Simulation summary

Calculations on Sc8Zr (Fmm2) with r2SCAN meta-GGA yield a bulk resistivity times mean free path along the axis where the product is largest of 37.9 ×10⁻¹⁶ Ω m² and a current spin polarization of 29 %.

Calculations on BaPtPuO$_6$ (P$\bar{3}$1c) with r2SCAN meta-GGA yield an EFG V$_{zz}$ (Ba) of -16.3 ×10²¹ V/m², an EFG asymmetry parameter η at the Ba site of 0.12, an absolute value of the nuclear quadrupole coupling constant of barium of 93.1 MHz, a highest Ba NQR frequency of 46.7 MHz, an EFG V$_{zz}$ (O) of 10.8 ×10²¹ V/m² and an EFG asymmetry parameter η at the O site of 0.58.

Experiment gives Ba2BiTaO6 (R-3) a band gap of 3.2 eV (film, 40 nm, optical absorption). With DFT-LDA, we obtain for iridium substituting for tantalum in Ba$_2$BiTaO$_6$ (R$\bar{3}$) (1 in 4) a computed largest spacing between adjacent energy levels near the Fermi level of 1.339 eV and a computed HOMO-LUMO gap of 0.000 eV.

With HSE06 hybrid DFT, we obtain for LiTl2CuSe4 (I-4) a computed E$_g$ of 0.59 eV.

Calculations on MgCoRuO$_6$ (P$\bar{3}$1c) with r2SCAN+U yield a highest O NQR frequency of 0.394 MHz.

Calculations on Zn vacancy in ZnAu2F8 (P21/c) (in the growth that favours it most) with r2SCAN with HSE06 band edges (remark: further charges may be stable) yield a formation energy (E$_F$ = E$_g$/2) of 1.74 eV.

Calculations on Ca$_2$Rh$_3$O$_8$ (C2/m) with r2SCAN meta-GGA yield a bandgap pressure coefficient α$_P$ of -4.5 meV/GPa, a computed derivative of the band gap with respect to ln V of 0.60 eV, a computed change in the smallest direct energy gap per unit volumetric strain of 0.78 eV, a fractional change in magnetic moment per fractional change in volume of 0.47 and a bulk modulus of 134 GPa.

Calculations on La4NiAg3 (Pmm2) with r2SCAN meta-GGA yield a plasma frequency of 2.96 eV, a Fermi velocity v$_F$ (rms) of 3.25 ×10⁵ m/s, a ρ·λ of 19.9 ×10⁻¹⁶ Ω m², an ω$_p$,min of 2.44 eV, a maximum plasma energy ħω_p of 3.27 eV and a ρ$_{0λ}$ along the best axis of 16.0 ×10⁻¹⁶ Ω m².

With r2SCAN meta-GGA, we obtain for NaRuO$_2$F$_2$ (P2$_1$/c) an E_above_hull of 0.0 meV/atom, an energy of cohesion of 4.40 eV per atom and a D$_{calc}$ of 4.38 g/cc.

Calculations on K6NbAs4 (P63mc) with HSE06 hybrid DFT yield a computed band gap in one spin channel of 1.95 eV.

Calculations on 99Ru Mössbauer spectroscopy of V$_3$MnRu$_2$ (P4/mmm) with r2SCAN meta-GGA yield a Ru Mössbauer shift δ (w.r.t. Ru metal) of 0.08 mm/s, a quadrupole coupling eQV_zz at the Ru site of 0.03 mm/s, an EFG V$_{zz}$ (Ru) of 0.36 ×10²¹ V/m² and an EFG asymmetry parameter η at the Ru site of 0.00.

Calculations on Ag$_2$CrF$_8$ (P$\bar{1}$) with r2SCAN meta-GGA yield a C44 of 10.6 GPa, a C55 of 12.6 GPa, a C66 of 5.6 GPa, a C14 of -3.4 GPa, a C15 of 1.1 GPa and a C16 of -0.3 GPa.

With r2SCAN meta-GGA, we obtain for Na4H4TeSSe2 (Cm) a computed minimum vertical band gap of 3.315 eV.

As measured, Pd2MnSn (Fm-3m) has a volume of 16.25 Å³/atom (diffraction). Calculations on Heusler Pd$_2$MnSn with PET-OMATPES (a learned potential that was trained on r2SCAN), at its own relaxed structure and not DFT's yield an average volume per atom of 16.3 A^3/atom.

Calculations on Y$_2$GeO$_5$ (Pnma) (at 300 K) with r2SCAN meta-GGA yield a phonon thermal conductivity in the a direction inside one 100 nm grain of 3.9 W/m·K, a lattice thermal conductivity along the b axis within a single 100 nm grain of 7.2 W/m·K and a lattice thermal conductivity along the c axis within a single 100 nm grain of 3.5 W/m·K.

Calculations on Ir5PdAl6 (Cmmm) with r2SCAN meta-GGA yield a C11 of 392 GPa, a C12 of 129 GPa, a C13 of 177 GPa, a C22 of 390 GPa, a C23 of 178 GPa and a C33 of 370 GPa.